Within PET-OMat-S (machine-learned potential), SrAsH (space group R3m, rhombohedral) is found to have an incompressibility of 33 GPa. Cu2LaO4 (space group C2/m, monoclinic) was studied in r2SCAN+U, where its incompressibility equals 83 GPa. Within r2SCAN, Sn2Ba (space group Fd-3m, cubic) is found to have an incompressibility of 40 GPa. CsNaCaI3Br (space group Pmc21) was studied in r2SCAN, where its incompressibility equals 15 GPa. Zn11IrLa (space group C2/m, monoclinic) was studied in r2SCAN, where its incompressibility equals 99 GPa. CsCl-type HfRu was studied in PBEsol, where its incompressibility equals 216 GPa. InIr6Sc5 (space group Immm, orthorhombic) was studied in r2SCAN, where its incompressibility equals 184 GPa. Pd3Ag2Cu2 (space group C2/m) was studied in PBEsol, where its incompressibility equals 165 GPa. Hf3MoC4 (space group R-3m) was studied in r2SCAN, where its incompressibility equals 271 GPa. VSrF5 (space group C2/c, monoclinic) was studied in r2SCAN+U, where its incompressibility equals 70 GPa. Sn4Pt2Rh (space group C2/m, monoclinic) was studied in r2SCAN, where its incompressibility equals 99 GPa. Cd2Ca3 (space group P-3m1, trigonal) was studied in PET-MAD-S 1.6 (machine-learned potential), where its incompressibility equals 27 GPa. Within r2SCAN, Zr3Sc13 (space group Amm2, orthorhombic) is found to have an incompressibility of 62 GPa. Al2GaZr (space group P4/mmm, tetragonal) was studied in r2SCAN, where its incompressibility equals 107 GPa. Sr3BO3As (space group P6_3/mmc, hexagonal) was studied in r2SCAN, where its incompressibility equals 60 GPa. Within r2SCAN, Co5Al (space group Cmmm) is found to have an incompressibility of 187 GPa. Y2CoNiGa4 (space group Amm2) was studied in r2SCAN, where its incompressibility equals 97 GPa. Zn5Hf (space group Cmmm, orthorhombic) was studied in MACE-MPA-0 (machine-learned potential), where its incompressibility equals 99 GPa. Within r2SCAN+rVV10, YbAl2Cl8 (space group I41/acd) is found to have an incompressibility of 16 GPa. Y2Au2In (space group P4/mbm) was studied in r2SCAN, where its incompressibility equals 89 GPa. Within r2SCAN, MgLu2S4 (space group Fd-3m, cubic) is found to have an incompressibility of 70 GPa. Within PET-OMAD-S (machine-learned potential), SnMg2SiN4 (space group I-4, tetragonal) is found to have an incompressibility of 147 GPa. Experiment gives BaO (Fm-3m) a bulk modulus of 75.4 GPa. BaO (space group P6_3/mmc, hexagonal) was studied in r2SCAN, where its incompressibility equals 61 GPa. Within r2SCAN, Zn3Ti2Zr (space group P4/mmm, tetragonal) is found to have an incompressibility of 114 GPa. Sc2CaSrP2O2 (space group Pm, monoclinic) was studied in PBEsol, where its incompressibility equals 55 GPa. RhIr3Sb4Se4 (space group R3) was studied in r2SCAN, where its incompressibility equals 137 GPa. Ti3VC4 (space group I4/mmm, tetragonal) was studied in PBEsol, where its incompressibility equals 283 GPa. Within r2SCAN, GaNi9Hf2 (space group P4/mmm, tetragonal) is found to have an incompressibility of 200 GPa. ZrNbNi6 (space group P-6m2) was studied in r2SCAN, where its incompressibility equals 210 GPa. Within r2SCAN, Zn8Se7S (space group F-43m) is found to have an incompressibility of 66 GPa. AlBaSbS4 (space group P2_1/m, monoclinic) was studied in r2SCAN+rVV10, where its incompressibility equals 22 GPa. LaY2ScBi4 (space group P2/m) was studied in r2SCAN+rVV10, where its incompressibility equals 59 GPa.